First-principles data

MnInBr3 in Pnma / r2SCAN+U+rVV10 / magnitude of the In quadrupole coupling constant 43.9 MHz / highest In NQR frequency 7.26 MHz
tetragonal Ca2Ag3InSn4 in #115 / r2SCAN / color coordinate L* 78 / a* value -2 / CIE 1976 b* coordinate -3 / chroma in the CIE L*a*b* colour space 3
orthorhombic Hf6Co4Cu5Au in #38, at 12 GPa / PBEsol / density of electronic states g(E) within roughly 0.4 eV on either side of the Fermi level 0.706 states/eV per atom
cubic Ba2SrIrO6 in #225 / HSE06 / calculated energy band gap 1.78 eV
orthorhombic CoNiAs in #38 / r2SCAN / shear modulus 52.0 GPa / Young's modulus 140 GPa / Poisson's coefficient ν 0.35 / calculated density 8.73 g/cc / inverse volume compressibility 154 GPa / elastic anisotropy index Aᵁ 0.15
hexagonal U5Ge4 in #193 / r2SCAN / electron occupation of the 6d subshell per uranium atom 2.6 / EF-referenced center of mass of the occupied U 6d partial DOS -2.50 eV / electron occupation of the 5f subshell per uranium atom 2.9 / EF-referenced center of mass of the occupied U 5f partial DOS -0.66 eV / electron occupation of the 4s subshell per germanium atom 1.2 / EF-referenced center of mass of the occupied Ge 4s partial DOS -8.12 eV
orthorhombic Ba3Mg9Zn2 in #71 / r2SCAN / Zn-site Vzz 4.27 ×10²¹ V/m² / electric field gradient asymmetry η at the zinc nucleus 0.10 / magnitude of the Zn quadrupole coupling constant 12.6 MHz / highest Zn NQR frequency 3.77 MHz
BaNb8O14 in Pbam, at 300 K / r2SCAN / frequency ω at which the normalized cumulative κL reaches 50% 60 cm^-1 / frequency ω at which the normalized cumulative κL reaches 90% 172 cm^-1
monoclinic MoFePt4 in #12 / r2SCAN / mean atoms-in-molecules (AIM) charge on Mo 1.14 e / mean atoms-in-molecules (AIM) charge on Fe 0.85 e / mean atoms-in-molecules (AIM) charge on Pt -0.50 e
orthorhombic C8H5NO4 in #33 / r2SCAN+rVV10 / electron effective mass 5.10 mₑ
rutile-type ZrO2 in #136 / r2SCAN / effective hole mass parallel to the ab plane 1.9 mₑ / mh* along c 2.1 mₑ
cubic Cs2NaRhF6 in #225, (111)-oriented surface / r2SCAN+rVV10 (remark: about 1.7 eV more on a face of like energy) / surface semi-local DFT electron affinity (EA) 1.67 eV / surface ionisation potential from a semi-local functional 4.21 eV
tetragonal ScMgAl2 in #123 / r2SCAN / color coordinate L* 81 / a* value 1 / CIE 1976 b* coordinate 1 / chroma in the CIE L*a*b* colour space 1
Y2AlSi in Amm2 / r2SCAN / shear modulus 56.9 GPa / Young's modulus 138 GPa / Poisson's coefficient ν 0.21 / calculated density 4.12 g/cc / inverse volume compressibility 78.6 GPa / elastic anisotropy index Aᵁ 0.37
h-BN in #194, n-type conduction / HSE06 with spin–orbit coupling / peak relaxation-time-normalized power factor at room temperature 24 ×10¹⁰ W/(m K² s) / peak relaxation-time-normalized power factor at 600 K 66 ×10¹⁰ W/(m K² s) / peak relaxation-time-normalized power factor at 900 K 120 ×10¹⁰ W/(m K² s)
orthorhombic Tl2CuMnBr5 in #36 / r2SCAN+U+rVV10 / net magnetization 0.00 μ_B/atom
monoclinic NaLi2TiF8 in #10 / r2SCAN / effective DOS Nv (T = 300 K) 9.2e+20 cm⁻³ / energy separation to the next valence band of the same spin 0.16 eV / energy spacing ΔE between the α- and β-spin valence-band tops 0.16 eV
SnGe5S4Se8, freestanding sheet / HSE06 / electron affinity (EA) 5.42 eV
orthorhombic NiFeSiO4 in #62 / r2SCAN+U / E_f -2.14 eV per atom
orthorhombic PuSi in #62 / r2SCAN / B0 79 GPa
monoclinic Rh4Sn3As in #6 / r2SCAN (remark: metallic, and in good metals electrons carry most of the heat) / Pugh's ratio B/G 2.96 / vl 4.54 km/s / shear sound velocity 2.19 km/s / Debye sound velocity vD 2.46 km/s / characteristic Debye temperature Θ 281 K / κL,min 0.73 W/m-K
KCaYBr6 in P-31c / r2SCAN+rVV10 / n-type DOS effective mass 8.6 mₑ / effective conduction band density of states (300 K) 6.3e+20 cm⁻³ / energy separation between the two lowest conduction bands 0.00 eV / hole effective mass mh* 3.4 mₑ / density of states effective mass of holes 8.5 mₑ / effective DOS Nv (T = 300 K) 6.2e+20 cm⁻³
AlInP2 (100) [zincblende (110)]/InGaP2 (100) [zincblende (110)] stack / HSE06 (remark: not checked against measurements) / valence band step from InGaP2 to AlInP2 -0.25 eV / conduction band step from InGaP2 to AlInP2 0.14 eV
antiperovskite Ca3SnO / HSE06 / calculated density 3.749 g/cc / nearest-neighbor distance averaged over all atoms 2.617 Å / cell parameter a 4.833 Å / average bond length from Sn to its 12 closest atoms 3.418 Å [observed: a = 4.834 Å (diffraction)]
cubic Rh5Cu5B2 in #216 / r2SCAN / Rh 4d contribution to N(EF) in states per eV per Rh atom 0.78 / Cu 3d contribution to N(EF) in states per eV per Cu atom 0.15 / B 2p contribution to N(EF) in states per eV per B atom 0.12
glassy Ge26Sn5Se69 / r2SCAN with HSE06's shift (remark: a learned potential made the glass) / n (λ = 1550 nm) 2.554
monoclinic Ti2CuGa3 in #8 / r2SCAN / spectral reflectance R(λ) at 450 nm 44 % / spectral reflectance R(λ) at 550 nm 43 % / spectral reflectance R(λ) at 633 nm 46 % / spectral reflectance R(λ) at 650 nm 47 %
monoclinic C14H14N8NiO2 in #14 / r2SCAN+rVV10 / energy above the convex hull 283 meV per atom / cohesive energy 4.90 eV per atom / calculated density 1.74 g/cc
C20H13BrO2S in P-1 / r2SCAN+rVV10 / S-site Vzz -19.6 ×10²¹ V/m² / electric field gradient asymmetry η at the sulfur nucleus 0.19 / magnitude of the S quadrupole coupling constant 32.8 MHz / highest S NQR frequency 16.5 MHz / Br-site Vzz 73.6 ×10²¹ V/m² / electric field gradient asymmetry η at the bromine nucleus 0.06
tetragonal ZrNiZn5 in #123 / r2SCAN / Zr-site Vzz -2.11 ×10²¹ V/m² / electric field gradient asymmetry η at the zirconium nucleus 0.00 / magnitude of the Zr quadrupole coupling constant 8.98 MHz / highest Zr NQR frequency 2.69 MHz / Ni-site Vzz -0.68 ×10²¹ V/m² / electric field gradient asymmetry η at the nickel nucleus 0.00
Rb2Co2NpS4 in C2/m / HSE06 / calculated energy band gap 0.00 eV
orthorhombic Cs4CuAg3O4 in #42 / r2SCAN / electron effective mass 0.42 mₑ